Laboratory data

BaLa2ZnO5 (I4/mcm, Z = 4, diffraction) | experimental | cell volume 553.8 Å³
MgAu2F8 (P21/c, 22 atoms per cell, diffraction) | experimental | cell volume 308.5 Å³
NbC (Fm-3m, Z = 4) | experimental | cell volume 89.25 Å³
LaMnO3 (trigonal R-3c, R-3c, hexagonal axes, 30 atoms per cell, polycrystal, XRD Rietveld) | experimental | cell volume 354.8 Å³
MgFe2P2H18O18 (P-1, 41 atoms per cell, diffraction) | experimental | cell volume 351.6 Å³
K2Zn(CN)4 (H1_1 (spinel type), Fd-3m, 88 atoms per cell, diffraction) | experimental | cell volume 1986 Å³
Ni3GeTe2 (hexagonal, P63/mmc, 12 atoms per cell) | experimental | cell volume 212.2 Å³
Na2Sn(OH)6 (R-3, hexagonal axes, Z = 3) | experimental | cell volume 436.9 Å³
Cr (Fm-3m, 4 atoms per cell, diffraction) | experimental | cell volume 49.84 Å³
K3MnO3 (P21/c, Z = 4, diffraction) | experimental | cell volume 507.6 Å³
Ba2LaCu3O7 (Pmmm, 13 atoms per cell, X-ray powder diffraction) | experimental | cell volume 180.8 Å³
TbNi2B2C (I4/mmm, 12 atoms per cell, diffraction) | experimental | cell volume 131.5 Å³
Ru2Y (C14, P63/mmc, 12 atoms per cell) | experimental | cell volume 210.3 Å³
Pr4Mn2As5 (P-3m1, Z = 1, single crystal, 295 K, single-crystal X-ray diffraction) | experimental | cell volume 272.9 Å³
EuAl4Si2Rh (P4/mmm, 8 atoms per cell, 295 K, diffraction) | experimental | cell volume 144.6 Å³
ThAl3 (hexagonal, P63/mmc, 8 atoms per cell, X-ray diffraction) | experimental | cell volume 169.2 Å³
Gd5Si3 (P63/mcm, Z = 2, diffraction) | experimental | cell volume 403 Å³
NbS (WC type, P-6m2, Z = 1, S-poor, in equilibrium with Nb, X-ray powder diffraction) | experimental | cell volume 30.83 Å³
As (A7, R-3m, hexagonal axes, 6 atoms per cell) | experimental | cell volume 130 Å³
BaFe2O4 (Pnma, Z = 16, diffraction) | experimental | cell volume 1762 Å³
TbAl (orthorhombic Pbcm, Pbcm, 16 atoms per cell, powder XRD) | experimental | cell volume 375.5 Å³
Li2Mn2NiO6 (Cmce, Z = 4, diffraction) | experimental | cell volume 428.6 Å³
GdZn (Pm-3m, 2 atoms per cell, diffraction) | experimental | cell volume 47.36 Å³
CuFe2O4 (cubic, Fd-3m, 56 atoms per cell, quenched from above 760 C) | experimental | cell volume 586.4 Å³